Calculated properties

formula	symmetry	system	functional	remark	result	experiment
orthorhombic ordered LiHgOBr0.5Cl0.5	Pmma	-	DFT-PBE	-	formation energy -1.0 eV per atom	-
hexagonal diamond Si	-	+2.25% shear, axes [1-100] and [11-20]	modified Tersoff (force field)	-	lowest q = 0 optical phonon frequency ν_opt (minus sign if imaginary) 183.2 1/cm	-
monoclinic sodium nickel iron oxide (NaNiFeO3)	P21/m	-	r2SCAN+U	-	ρ 5.07 g cm⁻³; energy above the convex hull of competing phases 13 meV per atom	-
hexagonal I2Li4O	P-6	-	DFT-PBE	-	ρ 3.26 g cm⁻³; energy above the convex hull of competing phases 104 meV per atom; cohesive energy of the solid 3.13 eV per atom	-
cubic titanium nickel silicide (Ti7Ni16Si6)	Fm-3m	compare: mixture	DFT-PBEsol	-	PBEsol band gap 0.00 eV	-
SrHg6Te	Cmcm	wavelength: 633, thickness: 10	r2SCAN+rVV10	-	C* value in CIELAB colour space 7; solar absorptivity of a planar surface 49 %; light transmittance τv of a layer of thickness 10 nm under daylight illumination 18 %; width of the spectral range with hyperbolic behavior 0.55 eV; reflectance difference between polarizations at 633 nm 1 points	-
rock-salt AsSc	-	biaxial ε∥ = +1%, (001) plane	DFT (r2SCAN)	-	ρab (phonon-limited, 300 K) 19.76 μΩ cm; c-axis electron-phonon resistivity at 300 K 18.16 μΩ cm; λep 0.102; 300 K electron mean free path 29.87 nm	unstrained AsSc (Fm-3m): resistivity 219 μΩ cm (powder, 300 K, four-lead)
HgPt3O4	Cmmm	-	DFT (r2SCAN)	-	ρ 12.65 g cm⁻³; energy above the convex hull of competing phases 81 meV per atom; cohesive energy of the solid 4.06 eV per atom	-
Hf2Ta7C8O2	R-3m	-	r2SCAN+rVV10	-	formation energy -1.2 eV per atom	-
monoclinic ClHf2PS2	Pm	2D sheet, 2L	SevenNet-l3i5+D3(BJ) (machine-learned potential)	-	cleavage energy Ecl 0.4 J/m^2	-
monoclinic mercury uranium oxide (Hg2UO4)	C2/m	-	r2SCAN+rVV10	-	volume 15 Å3/atom	-
tetragonal lead titanium tin oxide (Pb2TiSnO6)	I4/m	-	MACE-MPA-0 (machine-learned potential)	-	lowest q = 0 optical phonon frequency ν_opt (minus sign if imaginary) -67.67 1/cm	-
hexagonal La3NiPt4 intermetallic	P-6	-	anisotropic Eliashberg theory in PBEsol	-	critical temperature within the anisotropic Migdal–Eliashberg formalism 0.0 K	-
orthorhombic N6Sr	Fddd	-	DFT (r2SCAN)	-	maximum eigenvalue of the hole effective-mass tensor 28.01 m₀; separation ΔE between the top valence band and the next lower band at the hole band edge 0.38 eV; smallest vertical energy difference between the electron band and the next band near the CB edge 0.55 eV; smallest separation ΔE_min to the next band for near-edge hole states 0.00 eV	-
antifluorite K2Te	-	-	DFT (LDA)	-	formation energy -1.1 eV per atom	-
Ba2CaBr3Cl3	P-62m	-	r2SCAN+rVV10	-	ρ 4.24 g cm⁻³; energy above the convex hull of competing phases 82 meV per atom; cohesive energy of the solid 4.33 eV per atom	-
rhombohedral lead tin fluoride (PbSnF6)	R-3	-	DFT (r2SCAN)	-	ρ 6.78 g cm⁻³; energy above the convex hull of competing phases -34 meV per atom; cohesive energy of the solid 4.10 eV per atom	-
monoclinic yttrium nickel cobalt oxide (Y2NiCoO6)	P21/c	-	r2SCAN+U	-	ρ 6.09 g cm⁻³; energy above the convex hull of competing phases -6 meV per atom	-
rhombohedral Al2NP	R-3m	-	DFT-PBEsol	-	volume 12 Å3/atom	-
GaCrO3	R3c	-	r2SCAN+U	-	highest magnetic moment on any atom 2.47 Bohr magnetons; magnetization 0.72 T; E(lowest non-FM order) − E(FM) 6 meV per magnetic atom	-
ilmenite-type MgSnO3	R-3	-	DD-r2SCANH with spin-orbit coupling	-	bandgap difference (lowest direct − fundamental, DD-r2SCANH) 0.21 eV	-
tetragonal lead strontium tin oxide (PbSrSn2O6)	P4/mmm	-	DFT-PBE	doubtful	orientationally averaged effective hole mass (harmonic average) 1.387 m₀	-
BaSn(BO3)2	R-3	-	DFT-PBE	-	volume 13 Å3/atom	-
monoclinic lithium magnesium aluminum oxide (LiMgAlO3)	C2/m	-	DFT (r2SCAN)	-	magnetization M 0.0 μ_B/atom	-